Simulation summary

BaCa3Br8 [R-3m] by r2SCAN+rVV10 -> volume per atom 34.3 Å3/atom
monoclinic Na2LiCeCl6 [P21/c, monoclinic] by r2SCAN+U -> volume per atom 24.7 Å3/atom
triclinic Ba2GaO3 [P-1, triclinic] by r²SCAN -> volume per atom 19.8 Å3/atom
monoclinic Ca3V2O8 [C2/m, monoclinic] by r²SCAN -> volume per atom 12.9 Å3/atom
monoclinic HfTa5C4 [C2/m, monoclinic] by r²SCAN -> volume per atom 13.1 Å3/atom
CsHg(SO4)2 [P-3] by r²SCAN -> volume per atom 16.6 Å3/atom
alpha-InCl [P213] by LDA -> volume per atom 25.8 Å3/atom [expt.: volume = 29.56 Å³/atom (diffraction)]
MgCd2Hg2Se5 [R3m] by HSE -> volume per atom 28.7 Å3/atom
rhombohedral NiSnBi [R-3m, rhombohedral] by r2SCAN+rVV10 -> volume per atom 22.8 Å3/atom
cubic PtCuGaAl [F-43m, cubic] by HSE -> volume per atom 14.0 Å3/atom
tetragonal La2Co3NiSi4 [P-4m2, tetragonal] by r²SCAN -> volume per atom 16.3 Å3/atom
NbCoRu [P63/mmc] by r²SCAN -> volume per atom 13.7 Å3/atom
rhombohedral RhCu [R-3m, rhombohedral] by r²SCAN -> volume per atom 12.8 Å3/atom
monoclinic Ag3Pd3GaO8 [C2/m, monoclinic] by r²SCAN -> volume per atom 13.8 Å3/atom
tetragonal CaCu4Ag8 [I4/mmm, tetragonal] by r²SCAN -> volume per atom 16.6 Å3/atom
tetragonal In2BP3 [I-4m2, tetragonal], -1.5% uniaxial strain along [001] by r²SCAN -> volume per atom 20.3 Å3/atom
orthorhombic PbCd2HgSe4 [Aem2, orthorhombic] by PET-OMat-S (machine-learned potential) -> volume per atom 32.7 Å3/atom
tetragonal Hf3SiO8 [I-42m, tetragonal] by r²SCAN -> volume per atom 10.6 Å3/atom
monoclinic TiMnO4 [P21/c, monoclinic] by MACE-MPA-0 (machine-learned potential) -> volume per atom 10.3 Å3/atom
trigonal BiCdI2 [P-3m1, trigonal] by r2SCAN+rVV10 -> volume per atom 36.9 Å3/atom
monoclinic NbSb3O8 [Pc, monoclinic] by r²SCAN -> volume per atom 13.3 Å3/atom
Ti3Mn3GeSi2 [P-62m] by GGA-PBEsol -> volume per atom 12.9 Å3/atom
Hf3Sn [Pm-3n] by OFR2 -> volume per atom 21.1 Å3/atom
NaBiCu2F8 [I422] by r2SCAN+U -> volume per atom 12.8 Å3/atom